Simulation summary

Within HSE06, GaAl3N4 (gallium aluminum nitride) (space group P3m1, #156) (at 5 GPa) is found to have a theoretical smallest direct gap of 4.922 eV. In experiments on Al0.75Ga0.25N (alloy, wurtzite, P63mc), the band gap is 5.25 eV (film, 300 K, deep-UV photoluminescence).